With r²SCAN+rVV10, we obtain for P63/mmc Ru(10-10) on I4/mcm TlInSe2(110) (remark: this method failed a lab check: work of separation) a work of separation of 1.33 J/m².

With r²SCAN+rVV10, we obtain for Ba3NSe (C2/c) a bulk modulus of 24 GPa.

With GFN1-xTB (tight binding), we obtain for In4AlN5 (Cm) (-1.5% (001) biaxial strain, out-of-plane dimension fixed) an energy relative to the unstrained cell of 4.262 meV/atom and a mean in-plane stress, positive in tension of -2.920 GPa.

With r²SCAN+U, we obtain for CaCr2O4 (Cmcm) an electron mass (along a) of 1.7 m_e, an electron mass (along b) of 13 m_e and an electron mass (along c) of 16 m_e.

With r²SCAN+rVV10, we obtain for AlPoBr (P21/c) (300 K) a frequency below which heat is carried in 100 nm grains (50%) of 30 cm-1 and a frequency below which heat is carried in 100 nm grains (90%) of 258 cm-1.

With r²SCAN+rVV10, we obtain for TiS2 (P63/mmc) an energy above hull of 27 meV/atom, a cohesive energy of 5.18 eV/atom and a density of 2.93 g/cm³. In the lab, TiS2 (CdI2 type, P-3m1) shows a cohesive energy of 326.2 kcal/mol. In the lab, TiS2 (P-3m1) shows a density of 3.22 g/cm³ (approximate).

With DFT (PBEsol), we obtain for Sc3Zr (Pm-3m) a computed band gap of 0.0 eV.

Calculations on HfTiAg4 (P4/mmm) with DFT (r2SCAN) yield a quadrupole coupling size (Ti) of 15.4 MHz and a highest NQR line (Ti) of 3.29 MHz.

With DFT (r2SCAN), we obtain for the 119Sn Mössbauer spectrum of LaNiIrSnP (P4/nmm) an isomer shift against CaSnO3 or SnO2 (Sn) of 1.59 mm/s, a quadrupole splitting (Sn) of 0.18 mm/s, a field gradient Vzz (Sn) of -2.13 ×10²¹ V/m² and a field gradient's asymmetry (Sn) of 0.00.

Calculations on rutile HfO2 with first-order quasi-harmonic phonons in HSE06 (with r²SCAN's k-mesh correction) yield a volume at 300 K with vibrations by HSE06 of 12.65 Å³ per atom and a share of the positive part of the expansion at 300 K that modes with a negative Grüneisen parameter cancel, by HSE06 of 25 %. Experiment gives HfO2 (P21/c) a volume of 11.53 Å³/atom (diffraction).

Calculations on Cd2SeS (Cmmm) with B1WC yield a computed band gap of 1.9 eV.

With r²SCAN-L, we obtain for VWBC (Pmm2) (2/2 superlattice) a density of states within about 0.4 eV of the Fermi level of 0.472 states/eV per atom.

Calculations on C2H3CdCl2N3S (P21/c) with r²SCAN+rVV10 yield an elastic constant (C44) of 15.6 GPa, an elastic constant (C55) of 7.2 GPa, an elastic constant (C66) of 10.7 GPa, an elastic constant (C15) of -1.2 GPa, an elastic constant (C25) of 0.0 GPa and an elastic constant (C35) of 3.6 GPa.

Calculations on Ba2MgAs2 (Cmc21) with r²SCAN+rVV10 yield a rms displacement along one axis at 298 K (Ba) of 0.108 Å, a rms displacement along one axis at 298 K (Mg) of 0.111 Å and a rms displacement along one axis at 298 K (As) of 0.101 Å.

With DFT (r2SCAN), we obtain for Sr3CaMg8 (R3m) a bulk modulus of 28 GPa.

Calculations on C15H14N2O2S (P-1) with r²SCAN+rVV10 yield a hole mass (at 30° from [10−1]) of 6.5 m_e, a hole mass (at 20° from [101]) of 17 m_e and a hole mass (at 14° from b) of 22 m_e.

Calculations on MnRh3Al2 (P-3m1) with DFT (r2SCAN) yield a mean interband ε2 from 800 to 2500 nm of 22.

With DFT (r2SCAN), we obtain for Nd6C3F2 (C2/m) a free path beyond which half of the heat is carried at 300 K by the Boltzmann equation in r2SCAN of 11.2 nm and a share of the heat-carrying phonons' scattering that is by four-phonon collisions at 300 K by the Boltzmann equation in r2SCAN of 15.7 %.

With DFT (r2SCAN), we obtain for a neutral W interstitial in Zr3WN6 (Cmc21) (40-atom cell) a computed widest gap near the Fermi level of 0.619 eV and a computed gap between filled and empty levels of 0.120 eV.

Calculations on Hf0.4Zr0.4Y0.2O1.405N0.33 glass with DFT (r2SCAN) (remark: a learned potential made the glass) yield a static dielectric constant of 23.621.

With r²SCAN+U+rVV10, we obtain for CsPbCoCl5 (C2/c) an electron density of states mass of 7.9 m_e, an effective density of conduction states at 300 K of 5.5e+20 per cm³, a distance to the next conduction band of its spin of 0.01 eV, a hole mass of 1.9 m_e, a hole density of states mass of 2.9 m_e and an effective density of valence states at 300 K of 1.2e+20 per cm³.

With hybrid DFT (HSE06), we obtain for electrons in NdCdGa (P-62m) a Seebeck coefficient at 300 K (doping 1e+18 per cm³) of -13 μV/K, a Seebeck coefficient at 300 K (doping 1e+19 per cm³) of -13 μV/K, a Seebeck coefficient at 300 K (doping 1e+20 per cm³) of -12 μV/K and a Seebeck coefficient at 300 K (doping 1e+21 per cm³) of -14 μV/K.

With DFT (r2SCAN), we obtain for substitutional Pd on the Ti site at the C49-TiSi2(131)/Si(111) interface (sheet concentration of 1.3×10¹⁴ atoms/cm²) (remark: another sort of site lies lower; a nearly equal site gives another shift; an idealized interface; this method failed its lab check) a segregation energy (from the interior of C49-TiSi2) of -1.88 eV and a shift of the electron barrier (doped less clean) of -0.13 eV.

Calculations on W11MoO36 (Pmmm) with DFT (r2SCAN) yield a distance to the next valence band of 0.00 eV.